Computed values

| crystal | space group | system | experiment | functional | result |
|---|---|---|---|---|---|
| SnPd₅P | P4/mmm | Sb-for-Sn substitution (Sb_Sn), 1 out of 4 | - | DFT-r2SCAN | lattice constant a 3.959 Å; lattice constant c 6.984 Å; mean distance from the doped site to its 12 nearest neighbours 2.856 Å; change in volume per atom 0.286 % |
| AgHg3SbO6 | R-3c | - | volume 15.32 Å³/atom (293 K, diffraction) | DFT-r2SCAN | volume 15.4 Å³ per atom |
| Ir₂LiSi | Fm3̄m | - | - | DFT-r2SCAN | density 14.51 g/cm³; energy above competing phases -181 meV/atom; cohesive energy 5.86 eV/atom; states at Fermi level 0.20 per eV per atom |
| Ba₅Si₂N₆ | P2₁2₁2₁ | N-on-Si antisite defect (N_Si), lattice site 4a (0.19 0.38 0.15), host decomposition products as atomic reservoirs | - | r2SCAN with HSE06 band edges | formation energy with Fermi level at valence band top (charge +1) 1.78 eV; formation energy with Fermi level at valence band top (charge 0) 3.38 eV; formation energy with Fermi level at valence band top (charge -1) 4.46 eV; formation energy with Fermi level at valence band top (charge -2) 6.95 eV; formation energy with Fermi level at valence band top (charge -3) 8.90 eV |